Crystal, Space group, System, Method, Remark, Result, experiment
Al2GaP2Sb, P3m1, -, GGA-PBEsol, -, G_Hill 40.06 GPa; Young's modulus (Voigt–Reuss–Hill average) 101.5 GPa; elastic stiffness coefficient c11 134.7 GPa; elastic stiffness coefficient c12 45.94 GPa; elastic stiffness coefficient c13 37.28 GPa; elastic stiffness coefficient c33 143.2 GPa, -
white tin (tin), -, -, PET-OMAD-S (machine-learned potential), -, G_Hill 11.78 GPa; Young's modulus (Voigt–Reuss–Hill average) 32.96 GPa; elastic stiffness coefficient c11 66.64 GPa; elastic stiffness coefficient c12 63.56 GPa; elastic stiffness coefficient c13 30.63 GPa; elastic stiffness coefficient c33 103.7 GPa, "shear modulus 18 GPa (cast), Young's modulus 50 GPa (293 K, annealed), C11 73.4 GPa (β (body-centered tetragonal)), C12 58.5 GPa (β, 301 K), C13 44 GPa (single crystal, ultrasonic), C33 88 GPa (β, 301 K)"
rutile germanium dioxide, -, biaxially strained by -1.5% in the (001) plane, GGA-PBEsol, -, G_Hill 136.2 GPa; Young's modulus (Voigt–Reuss–Hill average) 347.5 GPa; elastic stiffness coefficient c11 328.2 GPa; elastic stiffness coefficient c12 215.2 GPa; elastic stiffness coefficient c13 185.8 GPa, "unstrained GeO2 (P42/mnm): C11 337.2 GPa (single crystal, ultrasonics), C12 188.2 GPa (single crystal, ultrasonics); unstrained GeO2 (rutile structure, P42/mnm): shear modulus 150.8 GPa (298 K, isotropic average), C13 187.4 GPa (298 K); unstrained GeO2 (tetragonal, P42/mnm): Young's modulus 378 GPa"
ilmenite-type magnesium titanate, -, -, PET-OMAD-S (machine-learned potential), -, G_Hill 87.27 GPa; Young's modulus (Voigt–Reuss–Hill average) 223.2 GPa; elastic stiffness coefficient c11 320.7 GPa; elastic stiffness coefficient c12 140.6 GPa; elastic stiffness coefficient c13 90.31 GPa; elastic stiffness coefficient c33 253.5 GPa, -
magnesium sulfide, P63mc, -, PET-OMAD-S (machine-learned potential), -, G_Hill 16.62 GPa; Young's modulus (Voigt–Reuss–Hill average) 45.35 GPa; elastic stiffness coefficient c11 79.54 GPa; elastic stiffness coefficient c12 48.16 GPa; elastic stiffness coefficient c13 40.59 GPa; elastic stiffness coefficient c33 82.94 GPa, -
Mo3Ru3P2, Pm, -, PET-MAD-S 1.6 (machine-learned potential), -, "G_Hill 99.85 GPa; Young's modulus (Voigt–Reuss–Hill average) 263.8 GPa; ν_VRH 0.321; polycrystalline longitudinal elastic wave velocity v_l 6.312 km s⁻¹; speed of sound (shear waves, polycrystal) 3.241 km s⁻¹; Debye temperature (elastic) 445.7 K", -
antiperovskite Sr3NSb, -, biaxially strained by +1.6% in the (111) plane, GGA-PBEsol, -, G_Hill 39.25 GPa; Young's modulus (Voigt–Reuss–Hill average) 91.44 GPa; strain energy per atom 4.680 meV/atom; mean in-plane stress σ_∥ (positive = tensile) 1.742 GPa; ν_VRH 0.165, -
SrCd2P2, C2/m, -, GGA-PBEsol, -, "G_Hill 37.56 GPa; Young's modulus (Voigt–Reuss–Hill average) 93.46 GPa; maximum zone-centre phonon frequency ω_max of the modelled cell 287.5 cm-1; ν_VRH 0.244; polycrystalline longitudinal elastic wave velocity v_l 4.548 km s⁻¹; speed of sound (shear waves, polycrystal) 2.647 km s⁻¹", -
HfWSi, I4mm, -, MACE-MPA-0 (machine-learned potential), -, G_Hill 61.07 GPa; Young's modulus (Voigt–Reuss–Hill average) 164.0 GPa; elastic stiffness coefficient c11 279.1 GPa; elastic stiffness coefficient c12 178.1 GPa; elastic stiffness coefficient c13 138.3 GPa; elastic stiffness coefficient c33 176.2 GPa, -
HgZnS2, P-4m2, -, PET-OMAD-S (machine-learned potential), -, G_Hill 23.44 GPa; Young's modulus (Voigt–Reuss–Hill average) 63.01 GPa; maximum zone-centre phonon frequency ω_max of the modelled cell 297.4 cm-1; ΔE_mix vs. F-43m ZnS and F-43m HgS 16.41 meV/atom; ν_VRH 0.344; polycrystalline longitudinal elastic wave velocity v_l 3.981 km s⁻¹, -
cubic zinc telluride, -, biaxially strained by +3% in the (001) plane, GGA-PBEsol, -, G_Hill 23.42 GPa; Young's modulus (Voigt–Reuss–Hill average) 60.11 GPa; strain energy per atom 8.582 meV/atom; mean in-plane stress σ_∥ (positive = tensile) 1.738 GPa; ν_VRH 0.283, "unstrained ZnTe (F-43m): shear modulus 23.5 GPa, Young's modulus 61.1 GPa, Poisson's ratio 0.3"
Ti5C2N3, I4/mmm, -, PET-OMat-S (machine-learned potential), -, G_Hill 180.9 GPa; Young's modulus (Voigt–Reuss–Hill average) 437.3 GPa; elastic stiffness coefficient c11 483.0 GPa; elastic stiffness coefficient c12 147.8 GPa; elastic stiffness coefficient c13 120.1 GPa; elastic stiffness coefficient c33 509.9 GPa, "Ti5C2N3 (alloy, Fm-3m): Young's modulus 459 GPa (298 K, sound velocity); TiC0.40N0.60 (alloy, Fm-3m): shear modulus 199 GPa (296 K, surface Brillouin scattering)"
Ga3PSb2, Imm2, -, PET-OMAD-S (machine-learned potential), -, "G_Hill 32.18 GPa; Young's modulus (Voigt–Reuss–Hill average) 81.11 GPa; ν_VRH 0.260; H_V (empirical estimate) 4.859 GPa; polycrystalline longitudinal elastic wave velocity v_l 4.334 km s⁻¹; speed of sound (shear waves, polycrystal) 2.467 km s⁻¹", -
half-Heusler ScPtSb, F-43m, -, PET-OMAD-S (machine-learned potential), -, G_Hill 53.23 GPa; Young's modulus (Voigt–Reuss–Hill average) 137.5 GPa; elastic stiffness coefficient c11 166.4 GPa; elastic stiffness coefficient c12 82.14 GPa; elastic stiffness coefficient c44 62.22 GPa; ν_VRH 0.292, -
GaInAs2, I-42d, -, GGA-PBEsol, -, G_Hill 33.18 GPa; Young's modulus (Voigt–Reuss–Hill average) 84.50 GPa; elastic stiffness coefficient c11 92.76 GPa; elastic stiffness coefficient c12 47.12 GPa; elastic stiffness coefficient c13 47.32 GPa; elastic stiffness coefficient c33 90.41 GPa, -
NaCl-type potassium hydride, -, -, GGA-PBEsol, -, G_Hill 11.16 GPa; Young's modulus (Voigt–Reuss–Hill average) 26.78 GPa; elastic stiffness coefficient c11 32.19 GPa; elastic stiffness coefficient c12 6.17 GPa; elastic stiffness coefficient c44 10.08 GPa, -
zinc blende aluminum antimonide, -, -1.5% uniaxial deformation along [001], GGA-PBEsol, -, G_Hill 29.16 GPa; Young's modulus (Voigt–Reuss–Hill average) 74.32 GPa; strain energy per atom 1.072 meV/atom; applied uniaxial stress (σ > 0 for tension) -0.792 GPa; ν_VRH 0.274, "unstrained AlSb (F-43m): shear modulus 31.9 GPa, Young's modulus 83 GPa (polycrystal, 298 K), Poisson's ratio 0.26 (polycrystal, 298 K)"
LiLu, Pm-3m, cell parameters taken from LuAu, PET-MAD-S 1.6 (machine-learned potential), -, G_Hill 27.52 GPa; Young's modulus (Voigt–Reuss–Hill average) 74.34 GPa; elastic stiffness coefficient c11 109.2 GPa; elastic stiffness coefficient c12 69.82 GPa; elastic stiffness coefficient c44 34.44 GPa; ν_VRH 0.351, -
Ti3W5, R32, -, PET-OMat-S (machine-learned potential), -, G_Hill 64.66 GPa; Young's modulus (Voigt–Reuss–Hill average) 176.3 GPa; elastic stiffness coefficient c11 296.5 GPa; elastic stiffness coefficient c12 166.4 GPa; elastic stiffness coefficient c13 179.4 GPa; elastic stiffness coefficient c33 288.2 GPa, -
wurtzite indium antimonide, -, -, r²SCAN, -, G_Hill 21.50 GPa; Young's modulus (Voigt–Reuss–Hill average) 55.12 GPa; elastic stiffness coefficient c11 74.55 GPa; elastic stiffness coefficient c12 31.00 GPa; elastic stiffness coefficient c13 20.20 GPa; elastic stiffness coefficient c33 86.63 GPa, "InSb (zincblende, F-43m): shear modulus 24.2 GPa (isotropic polycrystal average), Young's modulus 61.9 GPa (isotropic polycrystal average)"
Zr2VN3, P-3m1, -, PET-OMat-S (machine-learned potential), -, G_Hill 125.1 GPa; Young's modulus (Voigt–Reuss–Hill average) 318.8 GPa; elastic stiffness coefficient c11 377.6 GPa; elastic stiffness coefficient c12 143.8 GPa; elastic stiffness coefficient c13 174.2 GPa; elastic stiffness coefficient c33 380.5 GPa, -
tiemannite (mercury selenide), -, -, GGA-PBEsol, -, G_Hill 14.20 GPa; Young's modulus (Voigt–Reuss–Hill average) 39.01 GPa; elastic stiffness coefficient c11 61.24 GPa; elastic stiffness coefficient c12 46.54 GPa; elastic stiffness coefficient c44 22.02 GPa; maximum zone-centre phonon frequency ω_max of the modelled cell 166.2 cm-1, "shear modulus 14.8 GPa (isotropic average of measured elastic constants), C11 61 GPa (cubic), C12 51 GPa (single crystal), C44 23 GPa (single crystal)"
Zn2Cd3S3TeSe, P1, -, Stillinger-Weber (force field), -, G_Hill 32.70 GPa; Young's modulus (Voigt–Reuss–Hill average) 84.27 GPa; maximum zone-centre phonon frequency ω_max of the modelled cell 435.7 cm-1; ΔE_mix vs. Cm Cd3Zn2S3Se2 and Cm Cd3Zn2S3Te2 5.557 meV/atom; ν_VRH 0.288; polycrystalline longitudinal elastic wave velocity v_l 4.626 km s⁻¹, -
Nb4HfC2N3, R-3m, -, PET-MAD-S 1.6 (machine-learned potential), -, G_Hill 122.0 GPa; Young's modulus (Voigt–Reuss–Hill average) 315.5 GPa; elastic stiffness coefficient c11 410.6 GPa; elastic stiffness coefficient c12 153.8 GPa; elastic stiffness coefficient c13 193.4 GPa; elastic stiffness coefficient c33 379.1 GPa, -
LaPb3, Pm-3m, -, PET-OMAD-S (machine-learned potential), -, G_Hill 8.71 GPa; Young's modulus (Voigt–Reuss–Hill average) 24.53 GPa; elastic stiffness coefficient c11 47.96 GPa; elastic stiffness coefficient c12 42.83 GPa; elastic stiffness coefficient c44 18.48 GPa; ν_VRH 0.408, -
ZnCdS2, P-4m2, -, PET-OMAD-S (machine-learned potential), -, G_Hill 23.91 GPa; Young's modulus (Voigt–Reuss–Hill average) 64.17 GPa; elastic stiffness coefficient c11 105.6 GPa; elastic stiffness coefficient c12 36.73 GPa; elastic stiffness coefficient c13 58.64 GPa; elastic stiffness coefficient c33 90.11 GPa, -
TaVN2, P-6m2, -, PET-OMAD-S (machine-learned potential), -, G_Hill 215.4 GPa; Young's modulus (Voigt–Reuss–Hill average) 525.1 GPa; elastic stiffness coefficient c11 577.1 GPa; elastic stiffness coefficient c12 159.4 GPa; elastic stiffness coefficient c13 148.7 GPa; elastic stiffness coefficient c33 749.8 GPa, -
zinc blende cadmium oxide, -, -, r²SCAN, -, G_Hill 15.65 GPa; Young's modulus (Voigt–Reuss–Hill average) 44.74 GPa; elastic stiffness coefficient c11 113.8 GPa; elastic stiffness coefficient c12 101.7 GPa; elastic stiffness coefficient c44 29.01 GPa; ν_VRH 0.429, -
BiZnCaF, P4/nmm, -, PET-MAD-S 1.6 (machine-learned potential), doubtful: the cell is unstable against strain in DFT, G_Hill 7.37 GPa; Young's modulus (Voigt–Reuss–Hill average) 21.05 GPa; elastic stiffness coefficient c11 108.7 GPa; elastic stiffness coefficient c12 11.31 GPa; elastic stiffness coefficient c13 34.71 GPa; elastic stiffness coefficient c33 60.74 GPa, -
Mg4ZnO5, I4/mmm, -, MACE-MPA-0 (machine-learned potential), -, G_Hill 100.6 GPa; Young's modulus (Voigt–Reuss–Hill average) 247.6 GPa; elastic stiffness coefficient c11 302.4 GPa; elastic stiffness coefficient c12 56.21 GPa; elastic stiffness coefficient c13 102.4 GPa; elastic stiffness coefficient c33 251.3 GPa, -
Li8Se3S, Pm-3m, -, GGA-PBE, -, G_Hill 27.61 GPa; Young's modulus (Voigt–Reuss–Hill average) 65.75 GPa; maximum zone-centre phonon frequency ω_max of the modelled cell 468.9 cm-1; ΔE_mix vs. Fm-3m Li2S and Fm-3m Li2Se 4.845 meV/atom; ν_VRH 0.191; polycrystalline longitudinal elastic wave velocity v_l 5.300 km s⁻¹, -
sellaite (magnesium fluoride), -, -, GGA-PBEsol, -, G_Hill 50.64 GPa; Young's modulus (Voigt–Reuss–Hill average) 129.6 GPa; elastic stiffness coefficient c11 132.9 GPa; elastic stiffness coefficient c12 88.59 GPa; elastic stiffness coefficient c13 62.07 GPa, "shear modulus 54.7 GPa (298 K, ultrasonic pulse superposition), Young's modulus 114 GPa (298 K, Irtran 1), C11 137 GPa (tetragonal, single crystal, 298 K), C12 88 GPa (single crystal), C13 62 GPa (single crystal)"